Calculated properties

PBEsol+DMFT run on YFe2Zn (space group R3m, no. 160) finished: Sommerfeld constant = 38.780 mJ/(mol K²)
r2SCAN run on SrAuZn2Ge (space group I4mm, no. 107) finished: distance to the convex hull = 0.0 meV atom⁻¹, E_coh = 2.94 eV atom⁻¹, density of states at the Fermi level = 0.29 per eV per atom, γ_band = 3.40 mJ/(mol K²), mass density = 7.91 g/cm^3, formation energy with SOC = -0.540 eV atom⁻¹
r2SCAN run on Y2Fe6Co6P7 (space group P-6, no. 174) finished: distance to the convex hull = 22 meV atom⁻¹, E_coh = 4.87 eV atom⁻¹, density of states at the Fermi level = 0.39 per eV per atom, γ_band = 19.3 mJ/(mol K²), mass density = 7.14 g/cm^3
a learned potential, harmonic, on a structure that the potential relaxed and DFT didn't run on MgO (space group Fm-3m, no. 225), element: Mg finished: MLIP ratio of the top to the bottom of the first phonon gap (1 if gapless) = 1, E_ZP (ML potential) = 76.6 meV atom⁻¹, MLIP vibrational entropy S_vib at 298 K = 25.8 J/(mol K), Mg-projected average phonon frequency ⟨ω⟩ (ML potential) = 360 cm-1, MLIP-predicted per-axis RMS thermal displacement of Mg atoms at 298 K = 0.061 Å; vs experimental value: standard entropy 26.94 J/(mol K) (periclase, 298 K)
PBEsol+DMFT run on CsCl-type CoSi (space group Pm-3m, no. 221), [001], [110] shear strain component = +6.75% finished: Sommerfeld constant = 6.678 mJ/(mol K²); vs experimental value: CoSi (P213): Sommerfeld coefficient 1 mJ/(mol K²) (at a low temperature, from the heat capacity, on a single crystal)
PET-OMAD-S (machine-learned potential) run on YRhTe (space group F-43m, no. 216) finished: lowest zone-center optical phonon frequency (negative if imaginary) = 136.0 cm-1, orientation-averaged linear thermal expansion coefficient α_L(300 K) = 9.897 10⁻⁶/K, macroscopic Grüneisen parameter at room temperature = 1.762, constant-pressure heat capacity (Cp) at room temperature = 73.17 J/(mol K), entropy at 298.15 K = 112.05 J/(mol K)
r2SCAN run on MnNiCuIn (space group F-43m, no. 216) finished: distance to the convex hull = 55 meV atom⁻¹, E_coh = 3.67 eV atom⁻¹, density of states at the Fermi level = 0.43 per eV per atom, γ_band = 4.04 mJ/(mol K²), mass density = 8.57 g/cm^3
r²SCAN+U run on CaAg3Fe4O12 (space group Im-3, no. 204) finished: distance to the convex hull = 28 meV atom⁻¹, density of states at the Fermi level = 0.21 per eV per atom, γ_band = 9.8 mJ/(mol K²), mass density = 6.06 g/cm^3
r2SCAN run on BiRh2O5 (space group Cmcm, no. 63) finished: distance to the convex hull = 70 meV atom⁻¹, E_coh = 4.42 eV atom⁻¹, density of states at the Fermi level = 0.32 per eV per atom, γ_band = 6.00 mJ/(mol K²), mass density = 8.48 g/cm^3, formation energy with SOC = -0.947 eV atom⁻¹
r2SCAN run on FePd6Zn5 (space group C2/m, no. 12) finished: distance to the convex hull = 14 meV atom⁻¹, E_coh = 3.56 eV atom⁻¹, density of states at the Fermi level = 0.27 per eV per atom, γ_band = 7.6 mJ/(mol K²), mass density = 10.14 g/cm^3
PET-OMAD-S (machine-learned potential) run on CoGa (space group R-3m, no. 166) finished: orientation-averaged linear thermal expansion coefficient α_L(300 K) = 12.54 10⁻⁶/K, macroscopic Grüneisen parameter at room temperature = 2.033, constant-pressure heat capacity (Cp) at room temperature = 47.42 J/(mol K), entropy at 298.15 K = 58.96 J/(mol K)
PBEsol+DMFT run on ZrIrNiAl (space group F-43m, no. 216) finished: Sommerfeld constant = 6.860 mJ/(mol K²)
r2SCAN run on Mo6AlSn (space group Pm-3) finished: distance to the convex hull = 32 meV atom⁻¹, E_coh = 5.18 eV atom⁻¹, density of states at the Fermi level = 0.55 per eV per atom, γ_band = 10.32 mJ/(mol K²), mass density = 9.44 g/cm^3, formation energy with SOC = -0.095 eV atom⁻¹
r2SCAN run on MgNbRuRh (space group F-43m, no. 216) finished: distance to the convex hull = 2 meV atom⁻¹, E_coh = 5.46 eV atom⁻¹, density of states at the Fermi level = 0.11 per eV per atom, γ_band = 1.00 mJ/(mol K²), mass density = 8.81 g/cm^3
r2SCAN run on LaInTeO6 (space group P-31c, no. 163) finished: vibrational entropy at 50 K = 16.2 J/(mol K), vibrational entropy at 100 K = 52.2 J/(mol K), vibrational entropy at 200 K = 125.1 J/(mol K), vibrational entropy at 298 K = 186.3 J/(mol K), vibrational entropy at 600 K = 321.3 J/(mol K), vibrational entropy at 1000 K = 430.2 J/(mol K)
r2SCAN run on Zr4FeZn (space group P4/mcc, no. 124) finished: distance to the convex hull = 57 meV atom⁻¹, E_coh = 4.92 eV atom⁻¹, density of states at the Fermi level = 1.04 per eV per atom, γ_band = 14.64 mJ/(mol K²), mass density = 6.86 g/cm^3
PBEsol+DMFT run on CuSiSO2 (space group Pmc2_1, no. 26) finished: Sommerfeld constant = 3.625 mJ/(mol K²)
r2SCAN run on YHfNi2Al4 (space group Amm2, no. 38) finished: distance to the convex hull = 29 meV atom⁻¹, E_coh = 4.91 eV atom⁻¹, density of states at the Fermi level = 0.26 per eV per atom, γ_band = 4.88 mJ/(mol K²), mass density = 6.26 g/cm^3, formation energy with SOC = -0.637 eV atom⁻¹
r²SCAN, quasi-harmonic to first order, at constant pressure, with the electrons' part, if any run on Mg6Cu16Si7 (space group Fm-3m, no. 225) finished: C_p(300 K) from r2SCAN = 690 J/(mol K)
r2SCAN run on YCuO3 (space group Pnma, no. 62) finished: vibrational entropy at 50 K = 4.5 J/(mol K), vibrational entropy at 100 K = 20.5 J/(mol K), vibrational entropy at 200 K = 59.0 J/(mol K), vibrational entropy at 298 K = 94.0 J/(mol K), vibrational entropy at 600 K = 169.5 J/(mol K), vibrational entropy at 1000 K = 230.5 J/(mol K)
r²SCAN+rVV10 run on amorphous Sn80Zn20 oxide (remark: a learned potential made the glass) finished: phonon entropy at room temperature = 2.43 k_B per atom, ZPVE = 67.2 meV atom⁻¹
a learned potential, harmonic, on a structure that the potential relaxed and DFT didn't run on Ta2WCN2 (space group Amm2, no. 38) finished: MLIP ratio of the top to the bottom of the first phonon gap (1 if gapless) = 2.12, E_ZP (ML potential) = 77.7 meV atom⁻¹, MLIP vibrational entropy S_vib at 298 K = 108.0 J/(mol K)
PBEsol+DMFT run on MgCo2AsP (space group Fmm2, no. 42), chemically ordered, I4mm finished: Sommerfeld constant = 8.535 mJ/(mol K²)
PBEsol run on Mg3SnSe4 (space group Cmmm, no. 65) finished: lowest zone-center optical phonon frequency (negative if imaginary) = 64.06 cm-1, orientation-averaged linear thermal expansion coefficient α_L(300 K) = 18.08 10⁻⁶/K, macroscopic Grüneisen parameter at room temperature = 1.877, constant-pressure heat capacity (Cp) at room temperature = 196.96 J/(mol K), entropy at 298.15 K = 296.96 J/(mol K)